Simulation summary

When KBe2B3O7 (C2/c) is calculated with r2SCAN, the bulk modulus K is 60 GPa.

When Hf3CSb (Cmcm) is calculated with r2SCAN, the bulk modulus K is 153 GPa.

We ran r2SCAN+rVV10 on InBi$_{3}$ (No. 229) and found that its bulk modulus K is 52 GPa.

We ran r2SCAN+rVV10 on C$_{12}$H$_{10}$Dy$_{2}$O$_{16}$ (No. 2) and found that its bulk modulus K is 49 GPa.

When Zr$_{4}$Co$_{7}$Sn$_{4}$ (No. 215) is calculated with r2SCAN, the bulk modulus K is 150 GPa.

We ran r2SCAN+rVV10 on molybdic anhydride-II and found that its bulk modulus K is 61 GPa.

When LaNb$_{2}$Al$_{4}$ (No. 139) is calculated with PET-MAD-S 1.6 (machine-learned potential), the bulk modulus K is 96 GPa.

We ran r2SCAN on YbIn$_{2}$S$_{4}$ (No. 66) and found that its bulk modulus K is 43 GPa.

When Nb$_{4}$SiC$_{2}$Sb (No. 187) is calculated with SevenNet-l3i5 (machine-learned potential), the bulk modulus K is 167 GPa.

We ran r2SCAN+rVV10 on MgSn$_{5}$Te$_{6}$ (No. 12) and found that its bulk modulus K is 47 GPa.

We ran r2SCAN on BaMgAlGe2 (I-4m2) and found that its bulk modulus K is 47 GPa.

We ran r2SCAN on YMn2GeN (Cmcm) and found that its bulk modulus K is 102 GPa.

We ran PBEsol on Ba$_{4}$RhAg$_{3}$ (No. 166) and found that its bulk modulus K is 33 GPa.

When La2ScAlO6 (P21/c) is calculated with r2SCAN, the bulk modulus K is 178 GPa.

We ran PET-MAD-S 1.6 (machine-learned potential) on CdHg$_{2}$Zn$_{2}$Te$_{5}$ (No. 160) and found that its bulk modulus K is 42 GPa.

When ScCo$_{2}$P$_{2}$ (No. 139) is calculated with r2SCAN, the bulk modulus K is 177 GPa.

When V$_{2}$O$_{3}$(SeO$_{3}$)$_{2}$ (No. 14) is calculated with r2SCAN, the bulk modulus K is 45 GPa.

We ran SevenNet-0 (machine-learned potential) on Y2Cu2Al (Cmmm) and found that its bulk modulus K is 71 GPa.

We ran PBEsol on CsKSbH (No. 156) and found that its bulk modulus K is 8 GPa.

We ran r2SCAN on Ba4SrSn5O15 (P4/mmm) and found that its bulk modulus K is 160 GPa.

We ran r2SCAN on La4TiO4Se4 (C2/m) and found that its bulk modulus K is 70 GPa.

When cubic niobium-three-tin is calculated with PBE+D3, the bulk modulus K is 177 GPa. When Nb3Sn (Pm-3n) is measured, the bulk modulus is 160 GPa (300 K).

When InGaAlN$_{3}$ (No. 25) is calculated with PBEsol, the bulk modulus K is 172 GPa.

We ran r2SCAN on Na$_{2}$LaTcO$_{6}$ (No. 4) and found that its bulk modulus K is 74 GPa.

We ran r2SCAN+U on Ti$_{7}$RuSi$_{8}$O$_{28}$ (No. 1) and found that its bulk modulus K is 174 GPa.

We ran r2SCAN on Sc$_{4}$ZrRu (No. 123) and found that its bulk modulus K is 74 GPa.

We ran r2SCAN on YPt$_{7}$Sb$_{2}$ (No. 139) and found that its bulk modulus K is 175 GPa.

We ran HSE06 on Y$_{2}$Ag$_{5}$Si$_{2}$ (No. 123) (keeping the Y$_{2}$Pd$_{5}$Si$_{2}$ lattice) and found that its bulk modulus K is 161 GPa.

When barium magnesium carbonate (No. 148) is calculated with r2SCAN, the bulk modulus K is 77 GPa. Experimentally, BaMg(CO3)2 (R-3c) has a bulk modulus of 66.2 GPa (single crystal, single-crystal X-ray diffraction in a diamond-anvil cell).

When Sr$_{2}$Ag$_{3}$Ge (No. 25) is calculated with r2SCAN, the bulk modulus K is 44 GPa.

We ran r2SCAN on OsPt8Ga7Sn8 (F-43m) and found that its bulk modulus K is 124 GPa.

We ran r2SCAN on K2Ce(PO4)2 (I41/amd) and found that its bulk modulus K is 74 GPa. In the lab, K2Ce(PO4)2 (monoclinic, P21/c) shows a bulk modulus of 52 GPa (high-pressure powder XRD).